First-principles data

Q: What does DFT-r2SCAN give for monoclinic ordered Ta1.25Nb0.75O5 (space group C2/m)?
A: The formation energy per atom is -3.00 eV atom⁻¹.

Task: estimate the DFT-r2SCAN result for Zn3Rh3O8 (space group R-3m).
Answer: formation energy per atom -1.24 eV atom⁻¹

Task: estimate the DFT-r2SCAN result for hexagonal AlNb3O6 (space group P6322).
Answer: formation energy per atom -2.71 eV atom⁻¹

Q: What does r2SCAN+rVV10 give for monoclinic NpSnCl5 (space group P21/m)?
A: The formation energy per atom is -1.88 eV atom⁻¹.

Q: What does rev-vdW-DF2 give for hexagonal Pd2AgZn6 (space group P-62m)?
A: The formation energy per atom is -0.22 eV atom⁻¹.

Q: What does DFT-HSE06 give for ZrIrSb (space group F-43m)?
A: The formation energy per atom is -1.24 eV atom⁻¹.

Q: What does DFT-r2SCAN give for hexagonal MgZr5Sn3 (space group P63/mcm)?
A: The formation energy per atom is -0.51 eV atom⁻¹.

Task: estimate the r2SCAN+U result for monoclinic chromium(III) tantalate (space group P2/m).
Answer: formation energy per atom -2.81 eV atom⁻¹

Task: estimate the DFT-r2SCAN result for LaRuGa (space group P4/nmm).
Answer: formation energy per atom -0.60 eV atom⁻¹

Q: What does SevenNet-l3i5 (machine-learned potential) give for tetragonal CaZn (space group P4/mmm)?
A: The formation energy per atom is -0.24 eV atom⁻¹.

Q: What does MS0 give for rhombohedral Mg2Pb5Se2Te5 (space group R3m) (remark: doubtful: it includes the strain energy of another functional's geometry)?
A: The formation energy per atom is -0.45 eV atom⁻¹.

Q: What does DFT-r2SCAN give for zincblende aluminum monophosphide?
A: The formation energy per atom is -0.75 eV atom⁻¹.
In experiments on it, the formation enthalpy is -167 kJ/mol (zinc blende, 298 K).

Q: What does PET-OMat-S+D3(BJ) (machine-learned potential) give for monoclinic Hf2PtSe4S2 (space group Cm)?
A: The formation energy per atom is -1.08 eV atom⁻¹.

Q: What does DFT-HSE06 give for hexagonal KZnSb (space group P63/mmc)?
A: The formation energy per atom is -0.49 eV atom⁻¹.

Q: What does r2SCAN+U+rVV10 give for triclinic (H3O)PbFe5(HSO4)6(SO4)6 (space group P1)?
A: The formation energy per atom is -1.46 eV atom⁻¹.

Task: estimate the DFT-r2SCAN result for tetragonal SrZrO3 (space group I4/mcm).
Answer: formation energy per atom -3.64 eV atom⁻¹
In the lab, SrZrO3 (Pnma) shows a formation enthalpy of -1767.3 kJ/mol (298 K).

Task: estimate the DFT-r2SCAN result for monoclinic NaLiSrMgF6 (space group Pc).
Answer: formation energy per atom -3.63 eV atom⁻¹

Task: estimate the DFT-PBEsol result for cubic ordered Zr0.75Ti0.25Se2 (space group P-43m).
Answer: formation energy per atom -1.04 eV atom⁻¹

Q: What does rVV10 give for Sn2Ge2S2TeSe (space group Pm)?
A: The formation energy per atom is -0.38 eV atom⁻¹.

Q: What does AM05 give for rhombohedral Zr2InN (space group R3m) (remark: doubtful: it includes the strain energy of another functional's geometry)?
A: The formation energy per atom is -1.26 eV atom⁻¹.

Task: estimate the DFT-r2SCAN result for orthorhombic CaRhIn4 (space group Pmma).
Answer: formation energy per atom -0.52 eV atom⁻¹

Task: estimate the DFT-r2SCAN result for hexagonal U2Mn12P7 (space group P-6).
Answer: formation energy per atom -0.68 eV atom⁻¹

Task: estimate the DFT-r2SCAN result for Ni3Ga (space group P63/mmc).
Answer: formation energy per atom -0.26 eV atom⁻¹

Task: estimate the DFT-HSE06 result for orthorhombic Hf2PdN (space group Cmcm).
Answer: formation energy per atom -1.26 eV atom⁻¹

Q: What does DFT-r2SCAN give for cubic diberyllium carbide (space group Fm-3m)?
A: The formation energy per atom is -0.27 eV atom⁻¹.
As measured, Be2C (Fm-3m) has a formation enthalpy of -117 kJ/mol (298 K, solution calorimetry in hydrochloric acid).

Q: What does PBEsol+SOC give for Bi2AsSe2 (space group C2/m) (remark: doubtful: it includes the strain energy of another functional's geometry)?
A: The formation energy per atom is -0.17 eV atom⁻¹.

Task: estimate the DFT-r2SCAN result for monoclinic Ba2Sr(O2)3 (space group C2/m).
Answer: formation energy per atom -2.08 eV atom⁻¹

Task: estimate the r2SCAN+rVV10 result for triclinic C9H10BrIO (space group P-1).
Answer: formation energy per atom -0.08 eV atom⁻¹

Q: What does MACE-MPA-0 (machine-learned potential) give for MgZn4O5 (space group I4/mmm)?
A: The formation energy per atom is -1.71 eV atom⁻¹.

Task: estimate the PBEsol+D3(BJ) result for MgCdSn2Sb4 (space group I-4).
Answer: formation energy per atom 0.02 eV atom⁻¹

Q: What does PET-OMat-S (machine-learned potential) give for tetragonal EuNiGe3 (space group I4mm)?
A: The formation energy per atom is -0.54 eV atom⁻¹.

Q: What does DFT-r2SCAN give for YAgO3 (space group Pbcm)?
A: The formation energy per atom is -2.00 eV atom⁻¹.